According to r²SCAN+rVV10, AgCdGaTe₃ (silver cadmium gallium telluride) (#8) has a linear pressure coefficient of Eg of 49.8 meV/GPa, a calculated band gap volume deformation potential of -2.29 eV, a calculated logarithmic volume derivative of the minimum direct bandgap of -2.29 eV and a bulk modulus of 46.1 GPa.

According to HSE06 with spin–orbit coupling, the junction between GaAs and ZnCdSe (Zn content 87.5%) grown on GaAs(110) has a VBM of GaAs relative to Zn₀.₈₇₅Cd₀.₁₂₅Se of 0.873 eV, a calculated bandgap of GaAs of 1.304 eV and a calculated bandgap of Zn₀.₈₇₅Cd₀.₁₂₅Se of 2.143 eV.

According to PET-OMAD-S (machine-learned potential), CaTlInBr₂Cl₂ (#8) has an enthalpy of formation of -1.5 eV atom⁻¹.

According to r²SCAN, the Sr-Ca-Ni compound SrCaNi₄ (#216) (remark: metallic, and in good metals electrons carry most of the heat) has a Pugh's ratio B/G of 2.43, a longitudinal speed of sound of 4.70 km/s, a transverse acoustic velocity of 2.43 km/s, a vm of 2.72 km/s, a Debye temperature TD of 322 K and a lower limit of lattice thermal conductivity of 0.84 W m-1 K-1.

According to r²SCAN, Ce₂Ni₃ZnSi₄ (cerium nickel zinc silicide) (#115) has a Ce 5d orbital occupancy per atom of 2.7, a Ce 5d-band center vs. EF (occupied states) of -3.01 eV, a Ce 4f orbital occupancy per atom of 1.1, a Ce 4f-band center vs. EF (occupied states) of -0.65 eV, a Ni 3d orbital occupancy per atom of 8.8 and a Ni 3d-band center vs. EF (occupied states) of -2.38 eV.

According to r²SCAN+rVV10, Ba₂ZnNpS₅ (barium zinc neptunium sulfide) (#36) has a splitting between the top valence band and the next same-spin band of 0.00 eV.

According to r²SCAN, Cu₂CrSiS₄ (#121) has a cell volume per atom of 18 A^3/atom.

At the r²SCAN+rVV10 level, Y₄NiTe₂Se (#10) shows a real dielectric function ε1(633 nm) of 6.5 and an imaginary part of the dielectric function at 633 nm of 6.6.

According to DFT-LDA, the (112̄0) face of BaSrCu₂Si₂ (barium strontium copper silicide) (#164) (6.1 Å slab) has a DOS near EF (about ±0.2 eV) of 0.651 states/eV per atom.

According to r²SCAN, the Er-Ta-Ir compound ErTaIr₆ (#123) has a mass per unit volume of 20.21 g/cc, an E_compound − E_competing phases of 50 meV atom⁻¹ and a DOS at the Fermi level of 0.69 per eV per atom.

At the r²SCAN+rVV10 level, C₈H₆Cl₃NO (#7) shows a VB1–VB2 splitting of 0.00 eV.

At the DD-RSH-CAM level, a Mg(In) center in wolframite InTaO₄ (remark: further charges may be stable) shows a trap level Et − Ev (-1/0) of 1.90 eV and a trap depth Ec − Et (-1/0) of 4.60 eV.

According to r²SCAN, tetragonal SrWO₄ has a NN W–O separation of 1.79 Å and a NN Sr–O separation of 2.58 Å.

At the r²SCAN level, PdGe13Si17P (P1) shows a free-carrier plasma frequency of 1.54 eV, a Fermi velocity vF (rms) of 3.67 ×10⁵ m/s, a ρλ of 81.9 ×10⁻¹⁶ Ω m², a minimum plasma frequency of 0.68 eV, a largest principal value of ωp of 2.42 eV and a product of bulk resistivity and mean free path (ρ0λ) along the optimal axis of 35.2 ×10⁻¹⁶ Ω m².

According to r²SCAN+rVV10, 2H-NbTe2 (P63/mmc) has a maximum spin moment within an atomic sphere of 0.59 μB.

According to r²SCAN+U, Zn₂MnWO₆ (zinc manganese tungsten oxide) (#146) has an enthalpy of formation of -2.0 eV atom⁻¹.

According to r²SCAN, Li₃GaN₂ (lithium gallium nitride) (#206) has a clamped-ion dielectric permittivity ε(∞) of 4.75, an ionic dielectric constant of 5.99, a refractive index of 2.18, an optical anisotropy Δn of 0.000, an optical reflectivity at photon energies below Eg of 0.138 and a high-frequency polarizability α∞ of 7.24 Å³ per formula unit.

At the AM05 level, Gd₅Si₃ (gadolinium silicide) (#193) shows an enthalpy of formation of -0.7 eV atom⁻¹.

According to r²SCAN, LaCr6S8 (R-3) has a G of 38.1 GPa, a Young's modulus of elasticity of 96.1 GPa, a ν of 0.26, a mass per unit volume of 4.22 g/cc, a bulk modulus of 64.7 GPa and an elastic anisotropy index Aᵁ of 0.50.

At the HSE level, LaTlSe2 (P63/mmc) shows a calculated direct band gap of 2.942 eV.

At the HSE06 with spin–orbit coupling level, In0.9375Al0.0625As/Al0.125Ga0.875As0.0625Sb0.9375 on GaSb(001) shows a CBM of Al₀.₁₂₅Ga₀.₈₇₅As₀.₀₆₂₅Sb₀.₉₃₇₅ relative to In₀.₉₃₇₅Al₀.₀₆₂₅As of 0.791 eV, a VBM of In₀.₉₃₇₅Al₀.₀₆₂₅As relative to Al₀.₁₂₅Ga₀.₈₇₅As₀.₀₆₂₅Sb₀.₉₃₇₅ of -0.499 eV, a calculated bandgap of In₀.₉₃₇₅Al₀.₀₆₂₅As of 0.359 eV and a calculated bandgap of Al₀.₁₂₅Ga₀.₈₇₅As₀.₀₆₂₅Sb₀.₉₃₇₅ of 0.652 eV.

At the r²SCAN+rVV10 level, Sr₃O₂I₂ (#12) shows an energy above hull (E_hull) of 48 meV atom⁻¹, an atomization energy per atom of 4.62 eV atom⁻¹, a mass per unit volume of 4.66 g/cc and a SOC-corrected formation energy of -2.546 eV atom⁻¹.

At the r²SCAN+rVV10 and r²SCAN level, Pb(AsF₆)F (#2) shows a band center of the strongest IR absorption of 674 1/cm, an IR intensity of the most intense mode of 347 km/mol, an IR intensity summed over all modes of 2356 km/mol and a wavenumber of the highest-lying longitudinal polar phonon of 747 1/cm.

At the r²SCAN level, NbCrSi (niobium chromium silicide) (#189) shows a local magnetic moment on Nb of -0.31 μB and a local magnetic moment on Cr of 2.36 μB.

According to HSE, AsPO₄ (#62) has a calculated E_gap of 6.5 eV.

At the r²SCAN level, V₂AlC MAX phase (#194) shows a K0 of 186 GPa. Experimentally, it has a bulk modulus of 201 GPa (powder, synchrotron X-ray diffraction in diamond-anvil cell).

According to GGA-PBEsol, MgTl₂CdF₆ (magnesium thallium cadmium fluoride) (#123) (at 3 gigapascals) has a cell volume per atom of 15 A^3/atom.

At the HSE06+BSE level, Cd₂Nb₂O₇ (cadmium niobium oxide) (#12) (at the lattice parameters of Ca₂Nb₂O₇) shows an Eb^exc of the direct-exciton ground state of 0.934 eV, a lowest dipole-allowed exciton energy of 3.944 eV and a n(589 nm) with excitonic effects of 2.079.

According to r²SCAN+rVV10, CsLaTe₂ (cesium lanthanum telluride) (#12) has an enthalpy of formation of -1.7 eV atom⁻¹.

At the r²SCAN level, the Sr-La-Mg-In compound Sr₂LaMg₂In₂ (#166) shows an In 5p orbital occupancy per atom of 3.3 and an In 5p-band center vs. EF (occupied states) of -1.54 eV.

According to r²SCAN, the Ba-Ni-Rh-Zn compound BaNiRhZn (#160) has a worst-axis resistivity scaling figure of merit ρ0 × λ of 55.3 ×10⁻¹⁶ Ω m² and a spin polarisation of the current of 35 %.

According to r²SCAN, the Fe-Zn-Al compound Fe₆ZnAl (#38) has an enthalpy of formation of -0.1 eV atom⁻¹.